At the r²SCAN level, Pd$_2$CdH$_2$ (I4/mmm) shows a volume of 10.8 Å^3/atom.

According to PBE, B2 nickel monoaluminide has a volume of 12.1 Å^3/atom. Measurements on it find a volume of 11.96 Å³/atom (diffraction).

At the r²SCAN level, BeV$_2$SiO$_8$ (P$\bar{4}$) shows a volume of 17.2 Å^3/atom.

At the r2SCANh level, KLiZnCl$_4$ (I$\bar{4}$) shows a volume of 26.4 Å^3/atom.

According to r²SCAN, Cu$_7$Be$_4$Zn$_3$ (P4/mmm) has a volume of 10.8 Å^3/atom.

At the r²SCAN level, TaV$_2$CAs (Cmcm) shows a volume of 12.8 Å^3/atom.

At the HSE06+D3 level, Cd(NH3)I (R-3m) shows a volume of 16.4 Å^3/atom.

According to r2SCAN+rVV10, BeGeN$_2$ (P$\bar{3}$m1) has a volume of 9.6 Å^3/atom.

At the PET-MAD-S 1.6 (machine-learned potential) level, CuAu-I-type GaSb$_{0.5}$As$_{0.5}$ ((1+1) SL) shows a volume of 25.8 Å^3/atom.

According to PBEsol, 2H-SiC (P63mc) (+0.8% biaxial strain in the (11-20) plane) has a volume of 10.5 Å^3/atom. Experimentally, unstrained SiC (P63mc) has a volume of 10.34 Å³/atom (diffraction).

According to r²SCAN, IrCuB (Fddd) has a volume of 11.9 Å^3/atom. When IrCuB (Fdd2) is measured, the volume is 11.74 Å³/atom (diffraction).

At the EAM (force field) level, CoNi2 (P-3m1) shows a volume of 11.1 Å^3/atom.